Computed values

Formula & Symmetry & Case & Method & Estimated energy of Ce³⁺'s lowest 4f-5d absorption [eV] \\
\hline
La$_{12}$OCl$_{34}$ & Pm, No. 6 & site: La5 & PBEsol ΔSCF, scaled to measurement & 3.51 \\
Ca$_{6}$SnO$_{8}$ & Fm$\bar{3}$m, No. 225 & - & r2SCAN+U ΔSCF, scaled to measurement & 2.67 \\
monoclinic K₃GdBr₆ & #14 & - & PBEsol ΔSCF, scaled to measurement & 3.62 \\
Cs2LuYSi2S8 & P1 & - & PBEsol ΔSCF, scaled to measurement & 2.92 \\
Y$_{3}$SiN$_{4}$F & I4/mcm, No. 140 & - & r2SCAN+U ΔSCF, scaled to measurement & 1.95 \\
LiCaAlN$_{2}$ & P2/m, No. 10 & - & r2SCAN+U ΔSCF, scaled to measurement & 1.06 \\